Ca2GaMoO6 (P21/c, #14) | r²SCAN+U and HSE06 | static permittivity: 27.9
Sr3(BO3)As (P63/mmc, #194) | r²SCAN | mean on site force constant (Sr): 96 N/m | mean on site force constant (B): 613 N/m | mean on site force constant (As): 66 N/m | mean on site force constant (O): 291 N/m
brownmillerite-type Sr2MnGaO5 | HSE | sizes of the largest moments within atomic spheres (Mn): 3.26 μB [lab value: ordered moment 3.16 μB (for Mn, neutron powder diffraction)]
CoAl4B2O10 (P21/c) | r²SCAN+U (remark: without LO-TO splitting) | top optical phonon: 1070 cm⁻¹
MgSb4Se7 (P-3m1, #164) | HSE | calculated band gap: 0.51 eV
orthorhombic GeS (Pnma), Li on Ge's site | HSE | transition level above valence band (0/-1): 0.05 eV | transition level below conduction band (0/-1): 1.64 eV
Ti3Ni3Ge2Si (P-62m, #189) | r²SCAN | bulk modulus: 177 GPa
MnAsSe (P21/c, #14) | GGA-PBEsol | bulk modulus: 128 GPa
Pb in place of Ge or Si at the interface of Si0.75Ge0.25 on Si(001), 1.69×10¹⁴ per cm² | r²SCAN (remark: the alloy is an ordered stand-in) | energy relative to the main interface site (in place of Ge, in the second atomic layer of Si0.75Ge0.25): 0.01 eV | energy relative to the main interface site (in place of Si, in the interior of Si0.75Ge0.25): 0.01 eV
PrH2(111) [Fm-3m]/Ga7Te10(01-12) [R32] contact | r²SCAN+rVV10 with HSE06 band edges (remark: this method failed a lab check: a barrier's change between two metals on one substrate; 4f levels left out) | electron barrier: 0.532 eV | hole barrier: 0.956 eV
FrInBr3 (P-3) | r²SCAN+rVV10 | nearest neighbours (In–Br): 2.60 Å | nearest neighbours (Fr–Br): 3.54 Å
Zr2PdSb (P21/m) | r²SCAN | interband ε2 (0.5 eV): 71 | interband ε2 (0.75 eV): 47 | interband ε2 (1 eV): 25 | interband ε2 (1.25 eV): 18 | interband ε2 (1.5 eV): 16 | interband ε2 (2 eV): 14
AgPd2Rh3Se8 (R3m, #160) | r²SCAN | interband ε2 (3 eV): 12 | interband ε2 (5 eV): 4.3
AgCd2AlSe4 (Pmn21, #31), temperature: 300 | r²SCAN | lattice thermal conductivity in its best direction at 300 K by the Boltzmann equation in r2SCAN: 1.73 W/(m K) | mean lattice thermal conductivity with one isotope of each element at 300 K by the Boltzmann equation in r2SCAN: 1.53 W/(m K) | share of the heat-carrying phonons' scattering that is by four-phonon collisions at 300 K by the Boltzmann equation in r2SCAN: 25.6 % | free path beyond which half of the heat is carried at 300 K by the Boltzmann equation in r2SCAN: 108.9 nm | lattice thermal conductivity along a at 300 K by the Boltzmann equation in r2SCAN: 1.56 W/(m K) | lattice thermal conductivity along b at 300 K by the Boltzmann equation in r2SCAN: 1.28 W/(m K)
amorphous La2O3, Au at the La position (Au_La), arithmetic mean over sites | r²SCAN (remark: the same calculation in HSE06 failed its lab check; a learned potential made the glass) | transition level above valence band (+1/0): 0.14 eV | transition level above valence band (0/-1): 1.42 eV | transition level above valence band (-1/-2): 0.60 eV | transition level above valence band (0/-2): 1.01 eV
La5Nb2O12 (C2/m, #12) | AM05 (remark: doubtful: a missing or small moment may come from starting with too little spin, or none) | density of states within about 0.4 eV of the Fermi level: 0.113 states/eV per atom